Calculated properties

compound; space group; case; theory; remark; result; experimental value
trigonal Ba2SrTe3; P-3m1; -; r2SCAN; -; volume per atom 41.9 Å3/atom; -
triclinic F2Mn3O4; P-1; -; r2SCAN+U; -; "mean atoms-in-molecules (AIM) charge on Mn 1.97 e; mean atoms-in-molecules (AIM) charge on O -1.10 e; mean atoms-in-molecules (AIM) charge on F -0.76 e"; -
orthorhombic As2NaPd5; Immm; -; r2SCAN; -; "mean atoms-in-molecules (AIM) charge on Na 0.84 e; mean atoms-in-molecules (AIM) charge on Pd -0.17 e; mean atoms-in-molecules (AIM) charge on As -0.01 e"; -
hexagonal Co3GeTi2; P6_3/mmc; -; r2SCAN; -; compression modulus 191 GPa; -
ilmenite-type LiNbO3; -; O-site Cl; r2SCAN with HSE06 band edges; -; "unpaired-spin count for q = +1 0.00; unpaired-spin count for q = 0 1; unpaired-spin count for q = -1 0.00"; -
Ca8Zn4Ge5Si3O28; P1; -; r2SCAN; -; formation energy from the elements -2.62 eV atom⁻¹; -
S; Cmme; at 2 GPa; rev-vdW-DF2; -; volume per atom 21.8 Å3/atom; S (Fddd) at ambient pressure: volume = 25.52 Å³/atom (diffraction)
cubic AlHfIrV; F-43m; -; r2SCAN; -; "number of 5d electrons per hafnium atom in filled states 3.2; mean energy of the filled hafnium 5d states measured from the valence band edge -2.94 eV; number of 3d electrons per vanadium atom in filled states 3.9; mean energy of the filled vanadium 3d states measured from the valence band edge -1.79 eV; number of 5d electrons per iridium atom in filled states 8.0; mean energy of the filled iridium 5d states measured from the valence band edge -3.44 eV"; -
rhombohedral In4S8Sn; R3m; negative charge carriers (e⁻); r2SCAN+SOC; The undoped crystal's own electrons and holes change the coefficient by 10 μV/K or more up to 10¹⁸ per cm³ at 900 K, and the second set's often at heavier doping and lower temperature too. Those values hang on the gap, and on giving electrons and holes the same relaxation time. r2SCAN usually makes a gap too narrow. HSE06 gives these bands a gap of 1.26 eV; "Seebeck coefficient S at T = 300 K and doping concentration 1e+18 cm⁻³ -262 μV/K; Seebeck coefficient S at T = 300 K and doping concentration 1e+19 cm⁻³ -100 μV/K; Seebeck coefficient S at T = 300 K and doping concentration 1e+20 cm⁻³ -28 μV/K"; -
rhombohedral C12H12CrO6; R3; -; r2SCAN+rVV10; -; "energy above the ground-state hull 294 meV/atom; cohesive energy per atom 4.97 eV atom⁻¹; density 1.72 g/cm³"; -
orthorhombic CdO3V; Pnma; temperature: 300 K; r2SCAN+U; -; "third-order anharmonic force in classically sampled thermal configurations as a percent of the harmonic force 16; 100 × τ_4ph⁻¹/τ_total⁻¹ for heat-carrying modes 10; percentage of lattice thermal conductivity from wave-like tunnelling 7"; -
La6AgAu5; Immm; -; r2SCAN; -; maximum ρλ over the transport axes 15.1 ×10⁻¹⁶ Ω m²; -
rock-salt TiN; Fm-3m; (100) surface; r2SCAN; on (100), N next to Ti, H to N; r2SCAN dissociative adsorption energy of NH3 (adjacent fragments) 0.21 eV; -
trigonal CaCd2P2; P-3m1; -; r2SCAN; -; "electron polaron coupling constant α 0.394; polaron binding energy E_pol (electron) 14 meV; electron polaron effective mass 0.16 m_0; Fröhlich coupling constant α for holes 0.615; binding energy E_pol of a hole polaron 22 meV; polaron-renormalized hole effective mass 0.43 m_0"; -
Mg2Al2S3Te2; P-3m1; -2.4% biaxial strain in the (0001) plane, other dimensions held; M06; -; theoretical energy gap 3.37 eV; -
monoclinic C8H10Se4; P2_1; -; MACE-MPA-0+D3(BJ) (machine-learned potential); -; lowest zone-center optical phonon frequency (negative if imaginary) 19.98 1/cm; -
orthorhombic B5Lu3O12; Pmna; Lu-site Zr, 4e site at (0.13, 0, 0), most favorable growth conditions for the defect; r2SCAN with HSE06 band edges; -; "formation energy in the +1 charge state with the Fermi level at the valence band maximum -3.67 eV; formation energy in the 0 charge state with the Fermi level at the valence band maximum 1.23 eV; formation energy in the -1 charge state with the Fermi level at the valence band maximum 8.30 eV"; -
rhombohedral Cl6GeU; R-3; -; r2SCAN+U; -; "Ge-site Vzz -0.112 ×10²¹ V/m²; germanium electric field gradient (EFG) asymmetry parameter 0.00; Ge NQCC (absolute value) 0.530 MHz; highest Ge NQR frequency 0.088 MHz; Cl-site Vzz 8.89 ×10²¹ V/m²; chlorine electric field gradient (EFG) asymmetry parameter 0.35"; -
Sr2SmSbO6; P21/c; Sm on Sr's site; r2SCAN with HSE06 band edges; -; "non-4f unpaired-electron count for net charge +1 0.00; non-4f unpaired-electron count for net charge 0 1; non-4f unpaired-electron count for net charge -1 0.00"; -
rhombohedral As2Au3Cs3; R-3m; -; PBEsol, with HSE06's band energies; -; "acoustic-phonon contribution to the hole resistivity, to the nearest 5% 5 %; momentum scattering time of holes 3 fs; μh along c (tetragonal, trigonal or hexagonal) 7 cm²/(V s); hole mobility along the highest-mobility axis (full matrix elements) 7 cm²/(V s); thermopower magnitude at a hole density of 10¹⁸ cm⁻³ from the same model 560 μV/K; hole density-of-states effective mass (HSE06 bands) 2.62 m_0"; -
hexagonal Al2PdZr6; P-62m; -; r2SCAN; -; "elastic constant C11 188 GPa; elastic constant C12 82.8 GPa; elastic constant C13 69.9 GPa; elastic constant C33 175 GPa; elastic constant C44 56.8 GPa"; -
monoclinic Ag2Cs2NpSe4; C2/m; -; r2SCAN+rVV10; -; "energy above the ground-state hull 0.0 meV/atom; cohesive energy per atom 3.83 eV atom⁻¹; density 6.48 g/cm³; ΔEf with SOC -1.195 eV atom⁻¹"; -
cubic IrMg6RhSr2; Fm-3m; -; r2SCAN; -; "optical reflectivity R at 450 nm 48 %; optical reflectivity R at 550 nm 43 %; optical reflectivity R at 633 nm 39 %; optical reflectivity R at 650 nm 38 %"; -
orthorhombic AlNiTa; Cmcm; -; r2SCAN; the magnetic order is undecided; net spin moment 0.00 μB/atom; -
In0.1875Al0.625Ga0.1875As0.25Sb0.75/In0.0625Ga0.9375Sb on Al0.8125Ga0.1875Sb(001); -; -; HSE06+SOC; -; "conduction band offset ΔEc (positive if lower in In0.1875Al0.625Ga0.1875As0.25Sb0.75) -0.379 eV; valence band offset ΔEv (positive if lower in In0.0625Ga0.9375Sb) -0.370 eV; theoretical band gap of In0.1875Al0.625Ga0.1875As0.25Sb0.75 1.19 eV; theoretical band gap of In0.0625Ga0.9375Sb 0.442 eV"; -
monoclinic C5H8Te3; C2/c; -; r2SCAN+rVV10; -; theoretical energy gap 1.04 eV; -
Na2SrPuSe4; P2/m; -; r2SCAN+rVV10 shifted to the HSE06 gap; -; "refractive index in the long-wavelength limit 2.54; optical permittivity ε_opt 6.43; RI at 589 nm 2.35; long-wavelength Δn 0.320; birefringence Δn at 589 nm 0.306; threshold energy for direct absorption of 1 per micrometer 1.34 eV"; -
tetragonal ordered Cs0.5K0.5YbBi; P4mm; -; r2SCAN+rVV10; -; "nearest-neighbour Yb–Bi distance 3.19 Å; nearest-neighbour Cs–Bi distance 3.79 Å; nearest-neighbour K–Bi distance 3.84 Å"; -
rhombohedral CoNi4; R-3m; -; r2SCAN; without LO-TO splitting; ω_max(Γ) 292 1/cm; -
monoclinic PdS6Ta2; C2/m; vacancy on the S sublattice, atomic position 4i: 0.34, 0, 0.46; r2SCAN+rVV10 with HSE06 band edges; further charges may be stable; "charge-state transition level (+/2+) referenced to the VBM 0.23 eV; charge-state transition level (+/2+) under the CBM 0.07 eV; charge-state transition level (0/+) referenced to the VBM 0.29 eV; charge-state transition level (0/+) under the CBM 0.02 eV"; -
A15 GaNb3; -; -; PBEsol; -; "density 8.61 g/cm³; decomposition energy ΔEd (compound minus competing phases) 44 meV/atom; electronic density of states at the Fermi level N(EF) 1.64 per eV per atom"; -
SrMgNiH4; P213; -; r2SCAN; without LO-TO splitting; ω_max(Γ) 1616 1/cm; -